| compound | space group | case | lab value | theory | remark | result |
|---|---|---|---|---|---|---|
| LaYO3 (lanthanum yttrium oxide) | P3m1, No. 156 | lattice parameters set to LaScO3 values | - | HSE03 | - | calculated smallest direct gap 5.793 eV |
| ZnKAs | P6_3/mmc, No. 194 | lattice parameters set to KZnSb values | - | HSE06 | - | calculated smallest direct gap 0.323 eV |
| BiPO4 (bismuth(III) phosphate) | I4_1/amd, No. 141 | - | BiPO4 (P21/m): volume = 13.44 Å³/atom (diffraction) | r2SCAN+rVV10 | - | volume 12.9 Å³/atom |
| PtNaAs | P6_3/m, No. 176 | - | - | r²SCAN | - | density 7.53 g/cm³; cohesive energy 3.76 eV/atom; states at Fermi level 0.33 per eV per atom |
| K(NO2)(SO4) | P3 | - | - | r²SCAN | - | net moment 0.00 μB/atom |
| Pb2TeSe | P4/mmm | - | - | PET-OMAD-S (machine-learned potential) | - | shear modulus (Hill average) 20.86 GPa; Young's modulus (Hill average) 54.09 GPa; Poisson's ratio (Hill average) 0.296; longitudinal speed of sound in a polycrystal 2.951 km/s; transverse speed of sound in a polycrystal 1.587 km/s; elastic Debye temperature 167.7 K |
| ScPd2CuAu6 | Cmmm | - | - | r²SCAN | - | density 15.09 g/cm³; cohesive energy 3.99 eV/atom; states at Fermi level 0.29 per eV per atom |
| Hg3STe2 | I-4m2 | - | - | PBEsol | - | density 7.832 g/cm³; mean distance to the nearest neighbour 2.704 Å; lattice constant a 4.487 Å; lattice constant c 18.73 Å; mean distance from the Hg site to its 4 nearest neighbours 2.736 Å |
| Al2PAs | P-4m2, No. 115 | - | - | PET-OMAD-S (machine-learned potential) | - | bulk modulus 75 GPa |
| CsN3 (cesium azide) | C2/m, No. 12 | - | - | r²SCAN | - | calculated band gap 4.40 eV |
| HfK2O3 | Cmcm, No. 63 | - | - | r²SCAN | - | energy of formation -2.72 eV/atom |
| BeRbCl3 | P3_1, No. 144 | - | - | r2SCAN+rVV10 | - | calculated band gap 5.94 eV |
| Sr3CdBr8 | R-3m | - | - | vdW-DF3-opt2 | - | density 4.12 g/cm³; energy above competing phases 72 meV/atom |
| CsCl-type TcTi | - | - | - | r²SCAN | - | density 8.20 g/cm³; energy above competing phases -48 meV/atom; cohesive energy 6.00 eV/atom; states at Fermi level 0.79 per eV per atom |
| antifluorite sodium selenide | - | - | - | HSE06 | - | calculated band gap 3.03 eV |
| TiRuNiAl | P4mm | - | - | MACE-MPA-0 (machine-learned potential) | - | volume 13.5 Å³/atom |
| hexagonal Li3P | P63/mmc | -2% biaxial strain in the (0001) plane | - | PET-OMat-S (machine-learned potential) | - | lowest optical phonon at the zone centre (negative if imaginary) 131.0 cm⁻¹ |
| GaP (gallium(III) phosphide) | - | under an applied pressure of 1 GPa | GaP (F-43m) at ambient pressure: volume = 20.24 Å³/atom (diffraction) | PET-OMat-S (machine-learned potential) | - | volume 20.6 Å³/atom |
| 3R-copper(I) aluminate | - | under an applied pressure of 12 GPa | CuAlO2 (R-3m) at ambient pressure: volume = 10.04 Å³/atom (diffraction) | rigid-ion Morse (force field) | - | volume 9.3 Å³/atom |
| hcp Tc | P63/mmc | - | density = 11.5 g/cm³ (hexagonal, 293.15 K), a = 2.735, c = 4.388 Å (hcp, 298 K) | PBEsol | - | density 11.61 g/cm³; mean distance to the nearest neighbour 2.688 Å; lattice constant a 2.724 Å; lattice constant c 4.359 Å; mean distance from the Tc site to its 12 nearest neighbours 2.706 Å |
| Ca3Tl2O6 | C2, No. 5 | - | - | r²SCAN | - | calculated band gap 1.75 eV |
| Al3InSb4 | R3m, No. 160 | - | - | PET-OMAD-S (machine-learned potential) | - | lowest optical phonon at the zone centre (negative if imaginary) 32.13 cm⁻¹ |
| zinc-blende CdTe | F-43m | +1% biaxial strain in the (001) plane | unstrained CdTe (F-43m): thermal conductivity = 0.06 W/(cm K), or 6 W/(m K) (300 K); unstrained CdTe (zincblende, F-43m): thermal conductivity = 0.06 W/(cm K) | PBEsol | - | lowest optical phonon at the zone centre (negative if imaginary) 139.1 cm⁻¹; mean lattice thermal conductivity at 300 K 6.431 W/(m K); lattice thermal conductivity across the c axis at 300 K 6.439 W/(m K); lattice thermal conductivity along the c axis at 300 K 6.416 W/(m K); mean lattice thermal conductivity at 300 K with a single isotope of each element 6.582 W/(m K) |
| ZnYNaF6 | R3, No. 146 | - | - | PBE | - | calculated least direct gap 5.97 eV |
| CaFeO3 (calcium ferrate(IV)) | R-3c, No. 167 | - | - | r²SCAN | - | volume 10.5 Å³/atom |
| InN (indium(III) nitride) | - | -0.5% strain applied along the [0001] axis | - | PBEsol | - | mean transverse strain 0.143 % |
| TiAl3 (titanium trialuminide) | P4/mmm, No. 123 | - | - | r²SCAN | doubtful | mean Fermi velocity 3.995 10⁵ m/s |
| CdZnS2 | P-4m2 | - | - | RPBE | - | calculated smallest direct gap 1.425 eV |
| GaAlP2 | R3m | +1.2% shear strain between [0001] and [1-100] | - | PET-OMat-S (machine-learned potential) | - | lowest optical phonon at the zone centre (negative if imaginary) 74.11 cm⁻¹ |
| WCuBa2O6 | I4/mmm, No. 139 | - | - | r²SCAN | - | density 7.61 g/cm³; cohesive energy 5.80 eV/atom |
| Li4Cr2H13 | C2/m | - | - | r²SCAN | - | largest atomic moment 1.16 μB; magnetisation 0.00 T; lead of parallel spins over the best other order -11 meV per magnetic atom |
| KNaTa2O6 | R3 | - | - | MACE-MPA-0+D3(BJ) (machine-learned potential) | - | shear modulus (Hill average) 40.07 GPa; Young's modulus (Hill average) 101.8 GPa; highest zone-centre vibration of the computed cell 791.1 cm⁻¹; energy of mixing from NaTaO3 and KTaO3 in the R-3 structure 15.71 meV/atom; Poisson's ratio (Hill average) 0.271; longitudinal speed of sound in a polycrystal 4.574 km/s |